Calculated properties

Formula & Symmetry & System & Theory & Remark & Result & experiment \\
\hline
Rb2MoAs2O9 & P-1 & - & r2SCAN & - & n-type DOS effective mass 8.6 m0; conduction band effective density of states Nc at room temperature 6.3e+20 cm⁻³; energy separation between the two lowest conduction bands 0.03 eV; effective mass of holes 22 m0; effective hole mass for density of states calculations 11 m0; effective density of states in the valence band at room temperature 9.6e+20 cm⁻³ & - \\
ZrSeS & P-4m2 & uniaxial strain ∥ [100]: -0.5% & N12 & - & average volume per atom 23.8 Å³ per atom & - \\
BaIn2Se2S2 & Cccm & at 300 K & r2SCAN+rVV10 & - & median phonon mean free path for heat conduction 48 nm; κ-weighted median phonon speed 1.7 km s⁻¹; median relaxation time of heat-carrying phonons 26 ps & - \\
Sc8Zr2ZnHg & I4/mmm & - & BEEF-vdW & - & average volume per atom 23.0 Å³ per atom & - \\
GaAlSeS & P3m1 & - & rVV10 & - & average volume per atom 23.9 Å³ per atom & - \\
YAu2Bi & Fm-3m & - & r2SCAN & - & nearest-neighbour bond length d(Au–Bi) 3.10 angstrom; nearest-neighbour bond length d(Y–Au) 3.10 angstrom & - \\
ScAt3 & Cmcm & - & r2SCAN+D3(BJ) & - & wavenumber of the lowest-lying optical phonon at the Brillouin zone centre (negative if imaginary) 18.73 cm-1 & - \\
SrCAs2 & R-3m & - & PET-OMAD-S (machine-learned potential) & - & E_f 0.28 eV atom⁻¹ & - \\
BaIn2O4 & P21/c & - & r2SCAN+D3 & - & average volume per atom 14.7 Å³ per atom & volume 14.68 Å³/atom (diffraction) \\
Cu2SiTe4 & I-42m & - & r2SCAN+rVV10 & - & DOS at the Fermi level (SOC included) 0.46 per eV per atom & - \\
Sr2GaSbO6 & I4/m & Ga on Sb's site & r2SCAN with HSE06 band edges & - & emission bandwidth at room temperature for electron capture by a center of charge -1 0.61 eV & - \\
C14H9Cl2NO5 & P-1 & - & r2SCAN+rVV10 & - & n(C 2p) per atom summed over filled states 2.6; DOS-weighted average of E − E_VBM over occupied C 2p states -4.93 eV; n(H 1s) per atom summed over filled states 0.7; DOS-weighted average of E − E_VBM over occupied H 1s states -5.53 eV; n(O 2p) per atom summed over filled states 4.3; DOS-weighted average of E − E_VBM over occupied O 2p states -3.84 eV & - \\
Kurrol's salt (NaPO3) & P2_1/c & - & r2SCAN & - & energy above the convex hull 7 meV/atom; cohesive energy 5.00 eV atom⁻¹; density ρ 2.64 g/cm^3 & density 2.54 g/cm³ (Kurrol's salt, monoclinic, single crystal, pycnometry or flotation) \\
Zr8AgAuIn2 & C2/m & +3% (001) biaxial strain & optB88-vdW & - & electronic density of states near the Fermi level (within about 0.4 eV) 1.039 states/eV per atom & - \\
ZrNiCuZn & F-43m & - & PBEsol & - & Debye temperature from elastic constants 282.1 K & - \\
TlCr2V3S8 & Cm & - & r2SCAN & - & energy above the convex hull 5 meV/atom; cohesive energy 4.44 eV atom⁻¹; density ρ 4.61 g/cm^3; formation energy with SOC -1.089 eV atom⁻¹ & - \\
Mg8Au2Ge & Immm & - & r2SCAN & - & interband imaginary permittivity ε″ at 0.5 eV 58; interband imaginary permittivity ε″ at 0.75 eV 47; interband imaginary permittivity ε″ at 1 eV 37; interband imaginary permittivity ε″ at 1.25 eV 29; interband imaginary permittivity ε″ at 1.5 eV 22; interband imaginary permittivity ε″ at 2 eV 32 & - \\
Ca3V2O8 & C2/m & - & PBEsol & - & theoretical band-gap energy 3.42 eV & Ca3V2O8 (R3c): band gap 3.55 eV (powder, UV-vis diffuse reflectance) \\
C14H12Br2N2Pb & C2/c & (20-1) slab, terminated by Br (out of HBr), with H, H, H (out of HBr), PbC14N2H6, HBr, H, H, H, H, HBr and PbC14N2H6 beneath & r2SCAN+rVV10 & - & displacement of surface bromine atoms away from the middle of the slab -1.00 angstrom & - \\
cubic CdTe & - & - & r2SCAN+rVV10 & - & 11 component of the elastic stiffness tensor in Voigt notation 53.1 GPa; 12 component of the elastic stiffness tensor in Voigt notation 37.1 GPa; 44 component of the elastic stiffness tensor in Voigt notation 19.4 GPa & C11 53.51 GPa (zincblende, 298 K), C12 36.8 GPa (cubic, single crystal), C44 19.94 GPa (zincblende, 298 K) \\
NaPrP2S6 & P2_1/c & - & r2SCAN & - & hole mass 11° off the ab-plane normal 1.9 m0; hole effective mass at 11° from the a axis 2.5 m0; mh* (∥ b) 3.7 m0 & - \\
Sr3In4Pb & Cmcm & - & r2SCAN & - & interband imaginary permittivity ε″ at 0.5 eV 28; interband imaginary permittivity ε″ at 0.75 eV 23; interband imaginary permittivity ε″ at 1 eV 19; interband imaginary permittivity ε″ at 1.25 eV 24; interband imaginary permittivity ε″ at 1.5 eV 28; interband imaginary permittivity ε″ at 2 eV 28 & - \\
Sr2PdPtZn & Imm2 & - & r2SCAN & - & unscreened Drude plasma frequency ħω_p 4.64 eV; smallest principal Drude plasma energy ħω_p 3.77 eV; lowest bulk plasmon energy 7.20 eV; localised surface plasmon Q factor (−ε1/ε2) for 633 nm light 0.17; αs (opaque sample) 45 %; light transmittance τv of a 10 nm layer 41 % & - \\
CoNiRh & I4mm & - & r2SCAN & - & average volume per atom 11.9 Å³ per atom & - \\
orthorhombic LaInO3 & - & antisite In on the La sublattice (In_La) & r2SCAN with HSE06 band edges & - & no. of unpaired e⁻ (charge +2) 0.00; no. of unpaired e⁻ (charge +1) 1; no. of unpaired e⁻ (charge 0) 0.00; no. of unpaired e⁻ (charge -2) 0.00 & - \\
LiCrP2S6 & C2/c & - & r2SCAN+rVV10 & - & principal EFG component Vzz at the Li site -0.027 ×10²¹ V/m²; Li quadrupolar asymmetry parameter ηQ 0.20; abs(CQ) for Li 0.026 MHz; frequency of the uppermost Li NQR line 0.013 MHz; principal EFG component Vzz at the Cr site 0.24 ×10²¹ V/m²; Cr quadrupolar asymmetry parameter ηQ 0.65 & - \\
AgGaO2 & Pna2_1 & T = 300 K & r2SCAN & - & 100 × F_cubic/F_harmonic at classical thermal displacements 20; four-phonon scattering as a percentage of all scattering of heat-carrying phonons 32; 100 × κC/(κP + κC) 38 & - \\
NaPO3NH3 & P63 & interstitial N & r2SCAN with HSE06 band edges & - & no. of unpaired e⁻ (charge +1) 0.00; no. of unpaired e⁻ (charge 0) 1; no. of unpaired e⁻ (charge -1) 0.00; no. of unpaired e⁻ (charge -3) 0.00 & - \\
YRuF6 & R-3 & - & r2SCAN & - & principal EFG component Vzz at the F site 11.9 ×10²¹ V/m²; F quadrupolar asymmetry parameter ηQ 0.11 & - \\
MoTeO6 & R-3 & interstitial O (O_i) & DD-RSH-CAM & - & charge-state transition level (1+/0) referenced to the VBM 3.02 eV; charge-state transition level (1+/0) under the CBM 0.45 eV & - \\
C2H8INS & P21/c & - & r2SCAN+rVV10 & - & valence-band separation Ev1 − Ev2 0.00 eV & - \\
Sr4MgZnSb4 & Cm & - & LDA & doubtful: it includes the strain energy of another functional's geometry & ΔH_mix relative to Sr2MgSb2 (Cmc21) and Sr2ZnSb2 (Cmc21) 4.183 meV/atom & - \\